{"compound": "tridymite-type aluminium orthophosphate", "space_group": "P6_3mc, hexagonal", "method": "r2SCAN", "refractive indices for light polarised (across c)": 1.396, "refractive indices for light polarised (along c)": 1.398, "measured": "AlPO4 (P3121): refractive index 1.5034 (at 2000 nm, in the basal plane, minimum deviation in a prism); AlPO4 (phase not stated): refractive index 1.5334 (single crystal, at 600 nm, along c, 298 K)"}
{"compound": "Mg2SeS", "space_group": "R-3m", "system": "Li on Mg's site, in the growth that favours it most", "method": "r²SCAN with HSE06 band edges", "remark": "further charges may be stable", "formation energy with Fermi level at valence band top (charge 0) [eV]": 0.84, "formation energy with Fermi level at valence band top (charge -1) [eV]": 1.07}
{"compound": "Ba4As2Se", "space_group": "Fd-3m", "method": "r²SCAN+rVV10", "rms displacement along one axis at 298 K (Ba) [Å]": 0.154, "rms displacement along one axis at 298 K (As) [Å]": 0.160, "rms displacement along one axis at 298 K (Se) [Å]": 0.164}
{"compound": "Ca2InRhO6", "space_group": "P2_1/c, monoclinic", "method": "r2SCAN", "nearest neighbours (Rh–O) [Å]": 1.92, "nearest neighbours (In–O) [Å]": 2.13, "nearest neighbours (Ca–O) [Å]": 2.30}
{"compound": "Cs3PmV2O8", "space_group": "P-3m1, trigonal", "method": "r2SCAN", "mean electron mass [m_e]": 1.30}
{"compound": "D022 VAl3", "space_group": "I4/mmm", "system": "-0.5% biaxial strain in the (110) plane", "method": "MACE-MPA-0 (machine-learned potential)", "remark": "without LO-TO splitting", "top optical phonon [cm-1]": 338}
{"compound": "Sc3Hf5As8", "space_group": "R-3m, rhombohedral", "method": "r2SCAN", "field gradient Vzz (Sc) [×10²¹ V/m²]": -0.35, "field gradient's asymmetry (Sc)": 0.51, "quadrupole coupling size (Sc) [MHz]": 1.85, "highest NQR line (Sc) [MHz]": 0.385}
{"compound": "In2GaPuBr6", "space_group": "R3, rhombohedral", "method": "r²SCAN+rVV10", "net moment [μB/atom]": 0.5}
{"compound": "(100) La4GaSb surface", "space_group": "C2/c, monoclinic", "system": "12.3 Å thick layer", "method": "BLYP", "calculated band gap [eV]": 0.0}
{"compound": "grossite monocalcium dialuminate", "method": "Boltzmann equation in r²SCAN", "share of the lattice thermal conductivity that is tunnelling between modes at 300 K by the Boltzmann equation in r2SCAN [%]": 7.00, "ratio of the best direction's lattice thermal conductivity to the worst's at 300 K by the Boltzmann equation in r2SCAN": 1.53, "lattice thermal conductivity in its worst direction at 300 K by the Boltzmann equation in r2SCAN [W/(m K)]": 7.98, "mean width of the phonons, as a share of their frequency, in r2SCAN at 300 K [%]": 1.2, "mean lattice thermal conductivity in r2SCAN at 300 K [W/(m K)]": 9.66}
{"compound": "CeNi2Al3", "space_group": "P6/mmm", "method": "r2SCAN", "states at the Fermi level [per eV per atom]": 0.66}
{"compound": "Cs3TaS4", "space_group": "Pnma", "method": "HSE06", "calculated band gap [eV]": 3.9}
{"compound": "beta-gallium sesquioxide", "space_group": "C2/m, monoclinic", "system": "calcium-carbon pair (Ca_Ga–C_O)", "method": "HSE06", "net spin moment (charge 0) [μB]": 1, "net spin moment (charge -2) [μB]": 1}
{"compound": "La2MgNi3Sn4", "space_group": "P-4m2, tetragonal", "system": "recoil-free γ-ray resonance absorption by tin-119", "method": "r2SCAN", "mean isomer shift against CaSnO3 or SnO2 [mm/s]": 1.74}
{"compound": "La3Ge3Cl2", "space_group": "C2/m, monoclinic", "method": "HSE06 + spin-orbit coupling", "undoped Seebeck coefficient (third, 300 K) [μV/K]": -3, "undoped Seebeck coefficient (third, 600 K) [μV/K]": -4, "undoped Seebeck coefficient (third, 900 K) [μV/K]": -5}
{"compound": "In0.375Al0.1875Ga0.4375As/GaAsSb (Sb fraction 0.8125), (110) orientation, at the in-plane lattice constant of InP", "method": "HSE06 + spin-orbit coupling", "electron barrier from the first layer into the second [eV]": 0.522, "hole barrier from the first layer into the second [eV]": -0.779, "calculated first layer's gap [eV]": 0.883, "calculated second layer's gap [eV]": 0.625}
{"compound": "SrYIn4O8", "space_group": "R3m, rhombohedral", "method": "r2SCAN", "energy of formation [eV/atom]": -2.2}
{"compound": "Cs3KAu2O", "space_group": "Immm, orthorhombic", "method": "r2SCAN", "nearest neighbours (K–O) [Å]": 2.64, "nearest neighbours (Cs–O) [Å]": 2.80, "nearest neighbours (Cs–Au) [Å]": 3.65}
{"compound": "AuIrS2", "space_group": "R-3m", "method": "r2SCAN", "electron mass (in the ab plane) [m_e]": 0.46, "electron mass (along c) [m_e]": 0.32}
{"compound": "BaCa2As2", "space_group": "P-3m1, trigonal", "method": "PET-OMAD-S (machine-learned potential)", "volume [Å³/atom]": 32}
{"compound": "TiIrGe", "space_group": "P-6m2, hexagonal", "method": "r2SCAN", "resistivity times mean free path, ρλ (in the basal plane) [10⁻¹⁶ Ω m²]": 14.15, "resistivity times mean free path, ρλ (along c) [10⁻¹⁶ Ω m²]": 5.961}
{"compound": "SrSi7N10", "space_group": "Pc, monoclinic", "system": "silicon self-interstitial", "method": "r²SCAN with HSE06 band edges", "zero phonon line (hole capture at charge +1) [eV]": 2.80, "relaxation energy (hole capture at charge +1) [eV]": 1.07, "emission peak if radiative (hole capture at charge +1) [eV]": 1.73, "emission width at 300 K (hole capture at charge +1) [eV]": 0.67}
{"compound": "RbTaP2O8", "space_group": "C2/m", "system": "+1.5% uniaxial strain along [001], other dimensions held", "method": "r2SCAN", "energy relative to the unstrained cell [meV/atom]": 0.067, "uniaxial stress, positive in tension [GPa]": 0.518}
{"compound": "ErAlO3", "space_group": "R-3c", "method": "rigid-ion Morse (force field)", "volume [Å³/atom]": 10}
{"compound": "MgZnSe2", "space_group": "Pmn21", "system": "at 300 K", "method": "r²SCAN+rVV10", "cubic forces at classical thermal displacements percent of harmonic": 22, "four phonon percent of heat carrying phonons scattering": 18, "tunnelling percent of conductivity": 1}
{"compound": "post-perovskite CaPtO3", "method": "r2SCAN", "elastic Debye temperature [K]": 461.1}
{"compound": "cubic indium monophosphide", "space_group": "F-43m, cubic", "system": "magnesium-cadmium pair (Mg_In–Cd_In)", "method": "HSE06", "remark": "the host may rearrange around Cd_In–Mg_In(0)", "binding energy (positive if they attract) (Fermi level at the valence band's top) [eV]": 0.08, "binding energy (positive if they attract) (between neutral defects) [eV]": 0.08}
{"compound": "K2Cd2F4BrCl", "space_group": "I4mm, tetragonal", "method": "r²SCAN+D4", "static permittivity": 5}
{"compound": "TiAs2O6F2", "space_group": "P-3m1, trigonal", "system": "lattice fixed to that of TiP2O6F2", "method": "G0W0+BSE", "binding energy of the lowest direct exciton [eV]": 1.099, "refractive index at 589 nm with excitons": 1.851}
{"compound": "C8H5Mn2NO8", "space_group": "P-1", "method": "r²SCAN+rVV10", "electrons per atom (filled shells, N 2p)": 3.3, "band centre from the valence band top (filled shells, N 2p) [eV]": -6.28, "electrons per atom (filled shells, H 1s)": 0.4, "band centre from the valence band top (filled shells, H 1s) [eV]": -8.36, "electrons per atom (filled shells, Mn 3d)": 5.2, "band centre from the valence band top (filled shells, Mn 3d) [eV]": -2.28}
{"compound": "Nb2NiPt9", "space_group": "P4/mmm", "method": "r2SCAN", "volume [Å³/atom]": 15}
{"compound": "Ba4GeSI2", "space_group": "P2/m", "method": "r²SCAN+rVV10", "field gradient Vzz (Ge) [×10²¹ V/m²]": 3.09, "field gradient's asymmetry (Ge)": 0.26, "quadrupole coupling size (Ge) [MHz]": 14.6, "highest NQR line (Ge) [MHz]": 2.42, "field gradient Vzz (S) [×10²¹ V/m²]": -1.47, "field gradient's asymmetry (S)": 0.34}